Computed values

At the r²SCAN level, CrRu2Os2 (space group P6_3/mmc) shows a heat of formation of 0.07 eV atom⁻¹.
When KF (Fm-3m) is measured, the formation enthalpy is -568.7 kJ/mol (298 K, thermochemical table). According to r²SCAN, B1 potassium fluoride has a heat of formation of -2.93 eV atom⁻¹.
According to r²SCAN, Ba3EuO3Cl3 (space group R3) has a heat of formation of -2.84 eV atom⁻¹.
At the r²SCAN level, Ir3Te5Se (space group R3) shows a heat of formation of -0.30 eV atom⁻¹.
According to r²SCAN, half-Heusler YNiSb has a heat of formation of -0.99 eV atom⁻¹.
At the PBE0 level, KAsF6 (space group F-43m) shows a heat of formation of -2.54 eV atom⁻¹.
According to r²SCAN+rVV10, Ge2TeSe (space group Cm) has a heat of formation of -0.10 eV atom⁻¹.
At the PBE+D3(BJ) level, SrMgSi (space group P-6m2) shows a heat of formation of -0.27 eV atom⁻¹.